* orthorhombic Cu$_{3}$Ge, uniaxial [001] strain of -1%: r²SCAN (remark: without LO-TO splitting) highest phonon wavenumber at q = 0 (without LO–TO splitting) 240 1/cm
* Er$_{3}$Al$_{2}$ (No. 136): r²SCAN (remark: without LO-TO splitting) highest phonon wavenumber at q = 0 (without LO–TO splitting) 311 1/cm
* MgHgO2 (C2/c): GGA-PBEsol (remark: without LO-TO splitting) highest phonon wavenumber at q = 0 (without LO–TO splitting) 630 1/cm
* Pb2MgSnSe4 (P2/m): SG4 (remark: without LO-TO splitting) highest phonon wavenumber at q = 0 (without LO–TO splitting) 187 1/cm
* Cd3SSeTe (Cc): PET-OMat-S (machine-learned potential) (remark: without LO-TO splitting) highest phonon wavenumber at q = 0 (without LO–TO splitting) 247 1/cm
* RbNaMg$_{2}$Sb$_{2}$ (No. 99): PET-OMat-S (machine-learned potential) (remark: without LO-TO splitting) highest phonon wavenumber at q = 0 (without LO–TO splitting) 261 1/cm
* Y$_{2}$Ti$_{4}$O$_{11}$ (No. 15): r²SCAN (remark: without LO-TO splitting) highest phonon wavenumber at q = 0 (without LO–TO splitting) 827 1/cm
* scheelite-type ScVO$_{4}$ (No. 88): HSE (remark: without LO-TO splitting) highest phonon wavenumber at q = 0 (without LO–TO splitting) 868 1/cm; vs measured: highest zone-centre phonon 826.1 cm⁻¹ (powder, Raman)